{"compound": "Mn5 O16 Ti3", "space_group": "Cm", "method": "r²SCAN+U", "bulk modulus B0 [GPa]": 146}
{"compound": "amorphous Zr0.76Ba0.17Ti0.07O1.83", "method": "r²SCAN+rVV10", "remark": "a learned potential made the glass", "dens. [g cm⁻³]": 5.36}
{"compound": "LiLaO2", "space_group": "R-3m", "method": "WC", "calculated band-gap energy [eV]": 3.1}
{"compound": "Al1 Mn1 Zr1", "space_group": "Cmcm", "method": "r2SCAN meta-GGA", "maximum local magnetic moment [μB]": 3.42, "μ_0M_s [T]": 0.00, "abs((N_↑ − N_↓)/(N_↑ + N_↓)) at EF [%]": 0.00, "energy advantage of parallel spin alignment over the best alternative arrangement [meV per magnetic atom]": -67}
{"compound": "2H-MoTe2", "space_group": "P63/mmc", "system": "at a temperature of 300 K", "method": "r²SCAN+rVV10", "cubic-to-harmonic force ratio in percent at classical thermal displacements": 13, "four-phonon percentage of the total scattering rate of heat-carrying phonons": 3, "percentage of κ_lat carried by phonon coherences": 0.00}
{"compound": "Ba1 Cu1 F7 Fe1", "space_group": "Cc", "method": "r²SCAN+U", "vibrational free energy F_vib at T = 50 K [meV per atom]": 47, "vibrational free energy F_vib at T = 100 K [meV per atom]": 44, "vibrational free energy F_vib at T = 200 K [meV per atom]": 30, "vibrational free energy F_vib at T = 298 K [meV per atom]": 7, "vibrational free energy F_vib at T = 600 K [meV per atom]": -103, "vibrational free energy F_vib at T = 1000 K [meV per atom]": -308}
{"compound": "GaSeBr", "space_group": "Pmn21", "method": "r²SCAN+rVV10", "heat of formation [eV/atom]": -0.8}
{"compound": "Ga5 N3 S2 Se1", "space_group": "Pmm2", "method": "PET-OMAD-S (machine-learned potential)", "heat of formation [eV/atom]": -0.5}
{"compound": "Al2 C2 Ca1", "space_group": "P-3m1", "system": "n-type conduction", "method": "r²SCAN + spin-orbit coupling", "remark": "The undoped crystal's own electrons and holes change the coefficient by 10 μV/K or more up to 10¹⁸ per cm³ at 900 K, and the second set's often at heavier doping and lower temperature too. Those values hang on the gap, and on giving electrons and holes the same relaxation time. r2SCAN usually makes a gap too narrow. HSE06 gives these bands a gap of 1.59 eV", "maximum power factor per unit relaxation time (PF/τ) at 300 K [×10¹⁰ W/(m K² s)]": 15, "maximum power factor per unit relaxation time (PF/τ) at 600 K [×10¹⁰ W/(m K² s)]": 40, "maximum power factor per unit relaxation time (PF/τ) at 900 K [×10¹⁰ W/(m K² s)]": 68}
{"compound": "inverse perovskite Sr3SbN", "system": "n-type conduction", "method": "r²SCAN + spin-orbit coupling", "remark": "The undoped crystal's own electrons and holes change the coefficient by 10 μV/K or more up to 10¹⁸ per cm³ at 600 K and up to 10¹⁹ at 900 K, and the second set's often at heavier doping and lower temperature too. Those values hang on the gap, and on giving electrons and holes the same relaxation time. r2SCAN usually makes a gap too narrow. HSE06 gives these bands a gap of 0.86 eV", "Seebeck coefficient S at T = 600 K and doping concentration 1e+18 cm⁻³ [uV/K]": -448, "Seebeck coefficient S at T = 600 K and doping concentration 1e+19 cm⁻³ [uV/K]": -303, "Seebeck coefficient S at T = 600 K and doping concentration 1e+20 cm⁻³ [uV/K]": -132}
{"compound": "Fd-3m YNi2(100) on Pnma Ni2Si(100)", "method": "r²SCAN+rVV10", "interfacial work of separation [J m⁻²]": 3.46, "minimum interfacial distance [Å]": 2.28, "work function of YNi2 minus that of Ni2Si [eV]": -1.88}
{"compound": "Hf5 P2 Te4", "space_group": "R-3m", "method": "r²SCAN+rVV10", "monolayer thickness t (top to bottom atomic plane) [Å]": 17.00, "lattice strain on going from bulk to free-standing monolayer [%]": 0.0, "stacking period per layer in the parent crystal [Å]": 20.38, "shortest interlayer contact distance d_min [Å]": 4.02}
{"compound": "MnP-type IrSi", "space_group": "Pnma", "experimental value": "volume 13.99 Å³/atom (diffraction)", "method": "vdW-DF-cx", "mean atomic volume [Å³/atom]": 14}
{"compound": "Pt1 Sr1 Zn1", "space_group": "P63/mmc", "method": "HSE06 hybrid DFT", "calculated band-gap energy [eV]": 0.0}
{"compound": "Ni1 P1", "space_group": "Pbca", "system": "(111) facet, spin polarization neglected", "method": "r2SCAN meta-GGA", "work function [eV]": 5.1}
{"compound": "Zr2InN(0001)/Ba4Sb2O(001) interface", "method": "r²SCAN+rVV10", "remark": "this method failed a lab check: work of separation", "interfacial work of separation [J m⁻²]": 1.22}